DFT results

Compound & Space group & System & Theory & Remark & Result & measured \\
\hline
Ta2TeSe2 & C2/m & - & r²SCAN+rVV10 & - & principal component of the electric field gradient at the tellurium site -13.2 ×10²¹ V/m²; Te quadrupolar asymmetry parameter ηQ 0.93 & - \\
NiCu2Zn & P4/mmm & (100) surface, ending in NiCu over CuZn and, on the other side, ending in CuZn over NiCu & r2SCAN & - & surface energy γ̄ (mean of top and bottom surfaces) 1.92 J/m²; mean direction-averaged surface stress (tensile positive) 1.6 N/m & - \\
Se80As20 glass & - & - & r²SCAN+rVV10 & a learned potential made the glass & site-averaged As Born charge 1.70 e; site-averaged Se Born charge -0.42 e & - \\
FePd5P & P4/mmm & - & r2SCAN & - & cell volume per atom 14.7 Å³/atom & - \\
Y2MnCrO6 & P21/c & (111) surface, ending in O over 2 O, O and O, from the bulk band edges & HSE06 & - & surface ionization potential (IP) 6.21 eV & - \\
ZnInAlO4 (zinc indium aluminum oxide) & Cmcm & Li atom occupying a Zn lattice site & r²SCAN with HSE06 band edges & further charges may be stable & E_ZPL (electron capture, initial charge 0) 2.03 eV; Franck-Condon shift dFC for capture of an electron by a center of charge 0 1.13 eV; average phonon energy for electron capture in charge state 0 59 meV; lower-bound estimate of the Huang–Rhys parameter S for electron trapping in charge state 0 19.1; classical activation energy for non-radiative electron capture by a centre of charge 0 0.18 eV; emission maximum assuming radiative electron capture by a center of charge 0 0.89 eV & - \\
Ca3Pt2Ag & P4/mmm & - & r2SCAN & - & reflectivity (450 nm) 57 %; reflectivity (550 nm) 71 %; reflectivity (633 nm) 76 %; reflectivity (650 nm) 77 % & - \\
RbAgC2 (rubidium silver carbide) & P4/mmm & As atom occupying a C lattice site, 1 in 16 & mBEEF & doubtful: it includes the strain energy of another functional's geometry & ΔE_sub 1.82 eV & - \\
Ti3Fe intermetallic & Immm & - & r2SCAN & - & cell volume per atom 14.8 Å³/atom & - \\
Ba2Pt4AuSn3 intermetallic & P-4m2 & - & r2SCAN & - & lightness in the CIE L*a*b* color space 78; CIE 1976 a* coordinate 2; CIELAB b* 9; C*ab 9 & - \\
(101)-oriented TiSi contact on (001)-oriented silicon, with aluminum substituted for silicon at the interface & - & 1.69×10¹⁴ per cm² & HSE06 & an idealized interface; the same calculation in r2SCAN failed its lab check & site energy w.r.t. the main interface site (substitutional, bulk-like Si) 1.43 eV; dopant energy on the Si lattice site in the third Si atomic layer from the interface, relative to the primary interface site 0.90 eV; total energy with the impurity replacing Si in the first atomic layer of Si minus that with it at the main interface site 0.00 eV; energy for Si-site substitution in the TiSi interior with respect to the main interfacial site 1.01 eV & - \\
Ba2AgTl4Al3 & P-4m2 & - & r2SCAN & - & cell volume per atom 27.6 Å³/atom & - \\
Na2NiO3 (sodium nickel oxide) & Fddd & - & r²SCAN+U & - & calculated smallest direct band-gap energy Eg,dir 1.56 eV & - \\
InAlSb2 & P3m1 & - & PET-OMat-S (machine-learned potential) & - & enthalpy of formation -0.11 eV per atom & - \\
MnZn2 & I4/mmm & - & r2SCAN & - & principal component of the electric field gradient at the manganese site 0.20 ×10²¹ V/m²; Mn quadrupolar asymmetry parameter ηQ 0.00; absolute value of eQV_zz/h at the manganese nucleus 1.57 MHz; highest-frequency Mn NQR line 0.472 MHz; principal component of the electric field gradient at the zinc site -1.16 ×10²¹ V/m²; Zn quadrupolar asymmetry parameter ηQ 0.00 & - \\
CN2NbTi2 & Imm2 & - & PBEsol & - & electron-phonon resistivity at 300 K 17.2 uOhm cm & - \\
ordered Hf0.5Ti1.5CSe & P3m1 & - & r2SCAN & - & modulus of rigidity 125 GPa; elastic modulus (E) 301 GPa; Poisson ratio 0.20; density ρ 7.44 g/cm^3; bulk modulus −V(∂P/∂V) 168 GPa; universal anisotropy 0.04 & - \\
hexagonal barium diiodide & - & - & r²SCAN+rVV10 & - & bulk-to-shear modulus ratio 2.30; longitudinal elastic wave velocity (vl) 2.82 km s⁻¹; vt 1.48 km s⁻¹; average sound velocity 1.65 km s⁻¹; Debye temp. 142 K; κL,min 0.27 W/(m K) & - \\
Gd2CI2 & P-3m1 & - & r²SCAN+rVV10 shifted to the HSE06 gap & - & long-wavelength refractive index 2.87; high-frequency relative permittivity 8.22; real refractive index (589 nm) 2.72; long-wavelength Δn 0.319; Δn at 589 nm 0.439; photon energy at which the direct absorption coefficient reaches 1 μm⁻¹ 1.31 eV & - \\
Ag6F5S & C2/m & - & r2SCAN & - & silver 4d occupation number per atom 9.8; centre of gravity of the occupied Ag 4d states with respect to the Fermi energy -2.55 eV; sulfur 3p occupation number per atom 4.7; centre of gravity of the occupied S 3p states with respect to the Fermi energy -3.72 eV; fluorine 2p occupation number per atom 5.7; centre of gravity of the occupied F 2p states with respect to the Fermi energy -4.24 eV & - \\
Heusler Co2FeGe & Fm-3m & - & PBE+D3 & - & magnetic moment per atom 1.39 μB/atom & saturation moment per atom = 1.525 μB (polycrystal, magnetometry) \\
SrAu4Cd2 intermetallic & I4/mmm & (1 0 1) facet, terminated by 2 Au, with Cd beneath & r2SCAN & - & E_vac − EF 4.41 eV & - \\
Ag2HgOSiTe3 & Cm & - & HSE06 & - & calculated minimum vertical band gap 1.330 eV; hole conductivity effective mass (directional harmonic mean) 0.419 m0 & - \\
Li3SrAlO4 (lithium strontium aluminum oxide) & P-1 & - & HSE06 & - & calculated bandgap energy 6.34 eV & - \\
MgCr4Se8 (magnesium chromium selenide) & F-43m & - & r2SCAN & - & DOS at EF 0.16 per eV per atom & - \\
CaNi3Zn2 intermetallic & P6/mmm & - & r2SCAN & - & lightness in the CIE L*a*b* color space 81; CIE 1976 a* coordinate 1; CIELAB b* 14; C*ab 15 & - \\
Na3Ce2PaSe6 (sodium cerium protactinium selenide) & C2/m & - & r²SCAN+rVV10 & - & selenium 4p occupation number per atom 4.7; centre of gravity of the occupied Se 4p states with respect to the Fermi energy -3.85 eV & - \\
Hf3Pd4Bi2Sb2 (hafnium palladium bismuth antimonide) & I-42m & 121Sb Mössbauer effect & r2SCAN & - & isomeric shift of Sb referred to InSb 1.85 mm/s; Sb quadrupole interaction eQV_zz 3.03 mm/s; principal component of the electric field gradient at the antimony site -6.92 ×10²¹ V/m²; Sb quadrupolar asymmetry parameter ηQ 0.17 & - \\
Mg7Ag2Ga & P3m1 & - & r2SCAN & - & PDOS(EF) of silver 4d orbitals per eV per atom of Ag 0.019; PDOS(EF) of gallium 4s orbitals per eV per atom of Ga 0.038; PDOS(EF) of gallium 4p orbitals per eV per atom of Ga 0.53 & - \\
AgMg2AlTe4 & I-42m & - & r²SCAN+rVV10 & - & percent expansion of the a axis for 1% volume expansion 0.33; percent expansion of the c axis for 1% volume expansion 0.34 & - \\
C4H16Mn2N2O14P2 & P21/c & - & r²SCAN+U+rVV10 & - & nitrogen 2p occupation number per atom 3.9; N 2p-band center vs. VBM (occupied states) -8.27 eV; hydrogen 1s occupation number per atom 0.5; H 1s-band center vs. VBM (occupied states) -7.63 eV; manganese 3d occupation number per atom 5.2; Mn 3d-band center vs. VBM (occupied states) -1.88 eV & - \\
Cu2Ta3 intermetallic & P-3m1 & - & PBEsol & - & wavenumber of the lowest-lying optical phonon at the Brillouin zone centre (negative if imaginary) 67.00 cm⁻¹ & - \\